With r²SCAN + spin-orbit coupling, we obtain for free carriers (electrons) in AgHg2BS4 (space group Pmn2_1) a S at carrier concentration 1e+18 cm⁻³ and T = 900 K of -399 μV K⁻¹, a S at carrier concentration 1e+19 cm⁻³ and T = 900 K of -215 μV K⁻¹ and a S at carrier concentration 1e+20 cm⁻³ and T = 900 K of -80 μV K⁻¹.
Calculations on LaPdAlGa (space group Amm2) (superlattice with 1/1 periodicity) with r²SCAN yield an avg. distance from Al to its 3 NNs of 2.541 Å.
Calculations on RhSb2 (space group P21/c) with HSE06 + spin-orbit coupling yield an undoped Seebeck coefficient at 300 K in the density-of-states scattering model of 26 μV K⁻¹, an undoped Seebeck coefficient at 600 K in the density-of-states scattering model of 59 μV K⁻¹ and an undoped Seebeck coefficient at 900 K in the density-of-states scattering model of 60 μV K⁻¹.
Calculations on PdNb2S4Se2 (space group C2/m) (under uniaxial strain of -0.5% in the [010] direction) with HSE06+D3(BJ) yield a calculated VBM–CBM gap of 0.00 eV.
With GW (G0W0@HSE06), we obtain for Ca2Bi (space group I4/mmm) a calculated Eg^dir of 0.99 eV, a QP renormalization factor Z_VBM of 0.74 and a QP renormalization factor Z_CBM of 0.74.
With r²SCAN, we obtain for BaBiO2Cl (space group Cmcm) (at 300 K) a median speed of heat-carrying phonons along the lowest-κ direction of 1.2 km/s and a median lifetime of heat-carrying phonons along the direction of lowest thermal conductivity of 23 ps.
Calculations on the W2As3(20-1) surface (space group C2/m) (top layer As, then As and W and, on the other side, top layer As, then W) with r²SCAN yield a γ_avg of 1.47 J/m² and a mean surface stress (fxx + fyy)/2 (tension positive) of 1.9 N/m.
Calculations on Co2InBr8 (space group C2/m) with r²SCAN+U+rVV10 yield a V/N of 29.5 Å3/atom.
Calculations on Na3PtH4 (space group Cmcm) with r²SCAN yield a shear modulus of 14.7 GPa, a Young modulus of 37.0 GPa, a Poisson ratio (ν) of 0.26, a D_calc of 3.93 g/cc, a bulk modulus (K) of 25.9 GPa and a universal anisotropy factor AU of 0.65.
Calculations on In3AuAl2Sb6 (space group Pmm2) with PET-MAD-S 1.6 (machine-learned potential) yield a Hill shear modulus of 15.51 GPa, a polycrystalline Young's modulus (Hill) of 42.05 GPa, a Poisson's ratio (Voigt–Reuss–Hill average) of 0.355, a polycrystalline P-wave velocity of 3.473 km/s, a vt (polycrystal) of 1.646 km/s and an elastic Debye temperature θD of 173.6 K.
With r²SCAN, we obtain for NaYCu2P2 (space group P-3m1) a bare Drude plasma energy of 2.33 eV, a lowest bare plasma energy over all polarisations of 1.46 eV, a lowest plasmon frequency of 0.75 eV, an above-plasmon transparency window width of 0.52 eV, a solar absorptance of an opaque sample of 63 % and a luminous transmittance T_lum for a 10 nm thin film of 28 %.
Calculations on Ra2InSbO6 (space group Fm-3m) with r²SCAN yield an E_f of -2.32 eV/atom.
With r²SCAN, we obtain for NaGaSTe (space group Cc) a min. optical phonon freq. at Γ (imag. as negative) of 44.47 cm⁻¹, a relative permittivity εr (electronic contribution, averaged over directions) of 5.332 and an isotropically averaged refractive index n(λ → ∞) of 2.309.
Calculations on interstitial lithium in α-MoO3 with DD-RSH-CAM (remark: further charges may be stable) yield an emission bandwidth at 300 K for hole capture by a center of charge 0 of 0.71 eV.
With HSE, we obtain for CaAlB14 (space group Imma) a calculated VBM–CBM gap of 0.00 eV.
Calculations on MgS (space group P4_2/mnm) with optB88-vdW yield a V/N of 23.7 Å3/atom. In experiments on MgS (Fm-3m), the volume is 17.61 Å³/atom (diffraction).
Calculations on F-43m ZnTe(110) on F-43m LuNiSb(110) with r²SCAN+rVV10 yield a work of separation (WoS) of 1.67 J/m², a shortest nearest-neighbour distance across the interface of 2.63 Å and a potential step due to the interface dipole of 0.125 eV.
With PET-MAD-S 1.6 (machine-learned potential), we obtain for RbLa2TlSe4 (space group P-6m2) a V/N of 33.3 Å3/atom.
With r²SCAN, we obtain for TiNbInC (space group P-6m2) an absolute value of eQV_zz/h at the niobium nucleus of 33.7 MHz, a highest Nb NQR frequency of 5.61 MHz, an electric field gradient Vzz at C of 0.11 ×10²¹ V/m² and an EFG asymmetry parameter η at the C site of 0.00.
Calculations on glassy aluminum hafnium silicon oxynitride (Hf/(Al+Hf+Si) = 0.38, Si/(Al+Hf+Si) = 0.1, N/(N+O) = 0.5) with r²SCAN+rVV10 (remark: a learned potential made the glass) yield a material density of 6.20 g/cc.
Calculations on Ba2PdZrO6 (space group Fm-3m) with HSE yield a calculated Eg^dir of 2.81 eV and a calculated electronic band gap Eg with SOC included of 2.77 eV.
Calculations on WIr2Co (space group Amm2) with vdW-DF2 yield a magnetization M of 0.16 μB per atom.
Calculations on CaRuSi2 (space group P4/mmm) with HSE12+SOC yield a calculated VBM–CBM gap of 0.00 eV.
Calculations on BiN3S4Cl4 (space group P-1) with r²SCAN+rVV10 yield a V/N of 23.7 Å3/atom.
With r²SCAN+rVV10, we obtain for the yellow TlI(111) surface (top layer I, then Tl) a surface energy of 0.33 J/m².
With r²SCAN+rVV10, we obtain for CsPHSe3 (space group C2/m) (remark: has imaginary modes; without LO-TO splitting) a highest optical phonon frequency at Γ of 834 cm⁻¹.
With r²SCAN, we obtain for La2PdPt4Ga3 (space group P-4m2) a maximum ρλ over the transport axes of 31.1 ×10⁻¹⁶ Ω m².
With GGA-PBEsol, we obtain for Mg2ZrPd (space group P4/mmm) a near-Fermi-level density of states (DOS, window half-width ≈ 0.2 eV) of 0.896 states/eV per atom, a Drude plasma energy ħω_p averaged over directions of 4.554 eV, a free-carrier plasma energy in the ab plane of 4.724 eV, a Drude ħω_p (c-axis component) of 4.195 eV, a directionally averaged resistivity–mean free path product of 10.62 10⁻¹⁶ Ω m² and a bulk resistivity × MFP, basal plane of 9.902 10⁻¹⁶ Ω m².
Calculations on CaTiNi2 (space group P4/mmm) with r²SCAN yield a D(EF) of 0.69 per eV per atom.
Calculations on cadmium replacing aluminum in L12 Pt3Al (substituted fraction x = 1/8) with SOGGA yield a near-Fermi-level density of states (DOS, window half-width ≈ 0.4 eV) of 0.615 states/eV per atom.
Calculations on Cs3Mg2HgF9 (space group P-3m1) with r²SCAN shifted to the HSE06 gap yield a direct optical absorption onset E_onset at 1 μm⁻¹ of 5.76 eV, a calculated optical absorption onset relative to Eg of 0.42 eV, a direct optical absorption onset E_onset at 10 μm⁻¹ of 6.11 eV, a direct absorption coefficient at 589 nm of 0.00 per μm and a theoretical maximum power conversion efficiency of a 0.5 μm thick solar cell from direct absorption of 0.0 %.
Calculations on Pd7SbAs2 (space group I4/mmm) with r²SCAN yield a V/N of 16.6 Å3/atom.